PbHg2TeSSe in P21 / PBEsol / lowest optical phonon at the zone centre (negative if imaginary) 15.24 cm⁻¹
GaAlP2 in P-4m2 / r2SCAN / lowest optical phonon at the zone centre (negative if imaginary) 133.7 cm⁻¹ / mean lattice thermal conductivity at 300 K 53.09 W/(m K) / lattice thermal conductivity across the c axis at 300 K 57.05 W/(m K) / lattice thermal conductivity along the c axis at 300 K 45.18 W/(m K) / mean lattice thermal conductivity at 300 K with a single isotope of each element 54.69 W/(m K)
CdO in Fm-3m, (001) biaxial strain, ε_∥ = +1.6%, ε_⊥ = 0 / PBEsol / lowest optical phonon at the zone centre (negative if imaginary) 216.7 cm⁻¹
Zr₃TiP₂Te₄ in Pm / r2SCAN+D3(BJ) / lowest optical phonon at the zone centre (negative if imaginary) 73.39 cm⁻¹
Cd₆ZnS₇ in R3m / r2SCAN / lowest optical phonon at the zone centre (negative if imaginary) 22.85 cm⁻¹ / mean lattice thermal conductivity at 300 K 7.668 W/(m K) / lattice thermal conductivity across the c axis at 300 K 7.726 W/(m K) / lattice thermal conductivity along the c axis at 300 K 7.551 W/(m K) / mean lattice thermal conductivity at 300 K with a single isotope of each element 7.934 W/(m K)
YTiNi in Pnma / PBEsol / lowest optical phonon at the zone centre (negative if imaginary) 79.77 cm⁻¹
CdMgSSe in Cm / r2SCAN / lowest optical phonon at the zone centre (negative if imaginary) 38.45 cm⁻¹ / mean electronic relative permittivity 4.852 / long-wavelength refractive index (mean over directions) 2.203
TiHg in Pmma, on the lattice of TiAu / r2SCAN / lowest optical phonon at the zone centre (negative if imaginary) 68.73 cm⁻¹
AlAsO4 in F-43m / PET-MAD-S 1.6 (machine-learned potential) / lowest optical phonon at the zone centre (negative if imaginary) -123.7 cm⁻¹
Mg4RhPd2Au in R-3m / PBEsol / lowest optical phonon at the zone centre (negative if imaginary) 78.36 cm⁻¹
ZrPt5Sb in P4/mmm / HSE06 / lowest optical phonon at the zone centre (negative if imaginary) 80.80 cm⁻¹
TeSe3O12 in P2, +3% shear strain between [001] and [010] / r2SCAN / lowest optical phonon at the zone centre (negative if imaginary) 77.15 cm⁻¹ / mean electronic relative permittivity 4.468 / long-wavelength refractive index (mean over directions) 2.114
Mn₂P in I4/mcm / r2SCAN / lowest optical phonon at the zone centre (negative if imaginary) 172.7 cm⁻¹
TiTa₂W₃N₆ in P3m1 / PBEsol / lowest optical phonon at the zone centre (negative if imaginary) 59.45 cm⁻¹
ottemannite Sn₂S₃, -0.5% (001) biaxial strain / rVV10 / lowest optical phonon at the zone centre (negative if imaginary) 30.83 cm⁻¹
PbMgSnTe₃ in Imm2 / r2SCAN / lowest optical phonon at the zone centre (negative if imaginary) -40.46 cm⁻¹
Hf₃SbN in Pm-3m / PET-OMat-S (machine-learned potential) / lowest optical phonon at the zone centre (negative if imaginary) 89.09 cm⁻¹
CdGeO₃ in R-3, constrained to the ZnGeO₃ lattice / r2SCAN / lowest optical phonon at the zone centre (negative if imaginary) 135.8 cm⁻¹ / mean electronic relative permittivity 3.956 / long-wavelength refractive index (mean over directions) 1.989 / birefringence (extraordinary less ordinary index) -0.039
Zn₄Al₃GaAs₄O₄ in P1 / MACE-MPA-0 (machine-learned potential) / lowest optical phonon at the zone centre (negative if imaginary) 67.76 cm⁻¹
PbCd₄SeTe₄ in I4/mmm / PBEsol / lowest optical phonon at the zone centre (negative if imaginary) 24.88 cm⁻¹
MgCuP in F-43m / r2SCAN / lowest optical phonon at the zone centre (negative if imaginary) 120.7 cm⁻¹
Cu₂WBr₆ in R-3 / rVV10 / lowest optical phonon at the zone centre (negative if imaginary) 44.25 cm⁻¹
InGaN2 in P3m1, -1% uniaxial strain along [0001] / PBEsol / lowest optical phonon at the zone centre (negative if imaginary) 105.3 cm⁻¹
Zr₂Co₂Ag in Immm, (001) biaxial strain, ε_∥ = +1.5%, ε_⊥ = 0 / PET-OMat-S (machine-learned potential) / lowest optical phonon at the zone centre (negative if imaginary) 101.9 cm⁻¹
Al₂TeSe₄ in I4/m, +2% (001) biaxial strain / r2SCAN / lowest optical phonon at the zone centre (negative if imaginary) 87.17 cm⁻¹ / mean lattice thermal conductivity at 300 K 3.884 W/(m K) / lattice thermal conductivity across the c axis at 300 K 3.235 W/(m K) / lattice thermal conductivity along the c axis at 300 K 5.182 W/(m K) / mean lattice thermal conductivity at 300 K with a single isotope of each element 3.957 W/(m K)
bixbyite In₂O₃, +1.5% (111) biaxial strain / r2SCAN / lowest optical phonon at the zone centre (negative if imaginary) 98.44 cm⁻¹ / mean electronic relative permittivity 4.375 / long-wavelength refractive index (mean over directions) 2.092 [experimental value: unstrained In2O3 (Ia-3): refractive index 2.0778 (at 643.8 nm, minimum-deviation prism); unstrained In2O3 (bixbyite, Ia-3): electronic permittivity 4.6]
CsVOBrCl3 in P1, +2% biaxial strain in the (100) plane, other dimensions held / PBEsol / lowest optical phonon at the zone centre (negative if imaginary) 33.55 cm⁻¹
ScZnCoGa in F-43m / SevenNet-0 (machine-learned potential) / lowest optical phonon at the zone centre (negative if imaginary) 70.81 cm⁻¹
K₂Cd₂OSe₂ in C2/m, -1.5% (010) biaxial strain / PBEsol / lowest optical phonon at the zone centre (negative if imaginary) 63.54 cm⁻¹
AgLiHgSiS₄ in I-4 / Hartree-Fock+SOC / lowest optical phonon at the zone centre (negative if imaginary) 45.73 cm⁻¹
Ni₄AgSb in C2/m / PBEsol / lowest optical phonon at the zone centre (negative if imaginary) 46.55 cm⁻¹
Cs₂SeI₄ in I4/mmm, (001) biaxial strain, ε_∥ = +3%, ε_⊥ = 0 / PBEsol / lowest optical phonon at the zone centre (negative if imaginary) 17.48 cm⁻¹ / mean electronic relative permittivity 3.708 / long-wavelength refractive index (mean over directions) 1.926